DFT results

As measured, TiO2 (rutile, P42/mnm) has a static permittivity of 173 (single crystal, along the principal crystal axis).
Task: estimate the r2SCAN meta-GGA result for TiO2-II.
Answer: low-frequency dielectric constant 64.8

Task: estimate the r2SCAN meta-GGA result for Ba6 O1 S15 Ti5 in #20.
Answer: low-frequency dielectric constant 45.4

Q: What does DFT (PBEsol) give for Mg3ZnS3Te in Pm?
A: The low-frequency dielectric constant is 8.2.

Q: What does r²SCAN and r²SCAN+rVV10 give for YPSe4 in P-1?
A: The low-frequency dielectric constant is 8.9.

Task: estimate the r2SCAN meta-GGA result for Li1 Na2 O4 P1 in #121.
Answer: low-frequency dielectric constant 6.0

Q: What does r2SCAN meta-GGA give for F6 Li2 Pt1 in #136?
A: The low-frequency dielectric constant is 5.7.

Task: estimate the r2SCAN meta-GGA result for Li3 Na3 Po2 Te1 in #44 (+1.5% uniaxial deformation along [001]).
Answer: low-frequency dielectric constant 8.8

Q: What does DFT (PBEsol) give for Ba4N2HCl in R-3m (remark: doubtful)?
A: The low-frequency dielectric constant is 92.7.

Q: What does r2SCAN meta-GGA give for Co1 Nb1 Sn1 in #216?
A: The low-frequency dielectric constant is 34.2.

Q: What does r²SCAN and r²SCAN+rVV10 give for Cd1 Mg1 Te2 in #122?
A: The low-frequency dielectric constant is 8.6.

When RbCoF3 (Pm-3m) is measured, the static permittivity is 6.14 (capacitance at 100 kHz).
Q: What does PBE+U give for cubic perovskite RbCoF3?
A: The low-frequency dielectric constant is 7.7.

Q: What does HSE06+D3 give for Na1 Sb1 Te2 in #166?
A: The low-frequency dielectric constant is 64.1.

Task: estimate the r2SCAN meta-GGA result for O6 Sb2 Zn1 in #136.
Answer: low-frequency dielectric constant 11.7

Task: estimate the r²SCAN+U and HSE06 result for F7 Mn1 Rb3 in #127.
Answer: low-frequency dielectric constant 7.5

Q: What does r²SCAN and r²SCAN+rVV10 give for Au3InTiTe4 in P-43m?
A: The low-frequency dielectric constant is 15.4.

Task: estimate the r2SCAN meta-GGA result for S3 Sn1 Sr1 in #62.
Answer: low-frequency dielectric constant 17.0